* infinite-layer FeSrO2, transition: Néel: PBE force theorem, Monte Carlo AFM transition temperature T_N from force-theorem J_ij 720 K [experiment: Néel temperature = 473 K (by neutron diffraction and Mössbauer spectroscopy, on a powder)]